According to r2SCAN meta-GGA, CuRb3C4 (I-4m2) has a theoretical least direct gap of 2.83 eV.
At the HSE06 hybrid DFT level, GaTlO2 (R32) shows a theoretical least direct gap of 3.50 eV.
According to HSE06+D3, CdSb2Po2Br4 (P3m1) has a theoretical least direct gap of 0.97 eV and a density of 6.53 g/cm³.
According to r2SCAN meta-GGA, CoNi6O8 (Immm) has a theoretical least direct gap of 0.36 eV.
At the HSE06 hybrid DFT level, SbO(AsO4) (P212121) shows a theoretical least direct gap of 4.11 eV.
According to HSE06 hybrid DFT, CdHg2Mg4F12 (P-31m) has a theoretical least direct gap of 4.69 eV.
According to HSE06 hybrid DFT, Cd2BaAs2 (P-3m1) has a theoretical least direct gap of 0.73 eV. When Cd2BaAs2 (CaAl2Si2-type trigonal, P-3m1) is measured, the band gap is 0.4 eV (ceramic, four-probe electrical resistivity versus temperature).
According to HSE06 hybrid DFT, BiCsCl6 (R-3) has a theoretical least direct gap of 2.07 eV.
At the rev-vdW-DF2 level, Pb2TeBr2 (R-3m) shows a theoretical least direct gap of 1.64 eV.
According to HSE06 hybrid DFT, CuCsF6 (R-3) has a theoretical least direct gap of 2.96 eV and a density of 3.58 g/cm³.
At the HSE06 hybrid DFT level, Sn2P2S6 (C2/c) shows a theoretical least direct gap of 2.94 eV.
At the HSE06 hybrid DFT level, BaB4O7 (Pnma) shows a theoretical least direct gap of 8.59 eV.
According to r2SCAN meta-GGA, FeSrKH7 (P-4) (spin-unpolarized) has a theoretical least direct gap of 1.99 eV.
According to HSE06 hybrid DFT, CaCd2In2P4 (P-3m1) has a theoretical least direct gap of 0.23 eV.
At the HSE06 hybrid DFT level, NbNaSe2 (R3m) shows a theoretical least direct gap of 1.52 eV.
According to HSE06 hybrid DFT, ZrMgN2 (I41/amd) has a theoretical least direct gap of 1.59 eV.
At the HSE06 hybrid DFT level, antifluorite Rb2Se (Fm-3m) shows a theoretical least direct gap of 2.98 eV.
According to HSE06 hybrid DFT, HfTeS (P3m1) has a theoretical least direct gap of 1.19 eV.
According to HSE06 hybrid DFT, BiCaK (P4/nmm) has a theoretical least direct gap of 1.64 eV and a theoretical band gap with spin-orbit coupling of 1.19 eV.
At the HSE06 hybrid DFT level, AlLiTe2 (R3m) shows a theoretical least direct gap of 1.10 eV.
At the HSE06 hybrid DFT level, TiLi5P3 (C2/m) shows a theoretical least direct gap of 1.40 eV.
According to HSE06 hybrid DFT, Au2PbS2 (P21/c) has a theoretical least direct gap of 1.96 eV.
According to HSE06 hybrid DFT, NaSbP2O8 (C2/m) has a theoretical least direct gap of 4.73 eV.
At the HSE06 hybrid DFT level, Au3Ag3K2S4 (P-3m1) shows a theoretical least direct gap of 2.27 eV.